Ca3 Ga1 Na3 P4 (space group P63mc) / r²SCAN / V/N 23.1 Å^3/atom; vs expt.: volume 23.31 Å³/atom (200 K, diffraction)
C1 Sn1 Sr1 (space group P4/nmm) / PET-OMAD-S (machine-learned potential) / V/N 22.6 Å^3/atom
Cs8 S1 Sb2 (space group Immm) / r2SCAN+rVV10 / V/N 46.6 Å^3/atom
delta-AuSn (space group P63/mmc) / r²SCAN / V/N 23.0 Å^3/atom; vs expt.: volume 22.35 Å³/atom (diffraction)
Ag1 Cu3 P4 Sr2 (space group P-4m2) / r²SCAN / V/N 17.6 Å^3/atom
B4 C3 Cu4 Y3 (space group I4/mmm) / r²SCAN / V/N 12.1 Å^3/atom
Ba1 Ca2 P2 (space group P-3m1), uniaxially strained by +3% along [11-20] / GGA-PBEsol / V/N 30.1 Å^3/atom
Al4 Co1 Fe3 (space group P4/mmm) / r²SCAN / V/N 12.2 Å^3/atom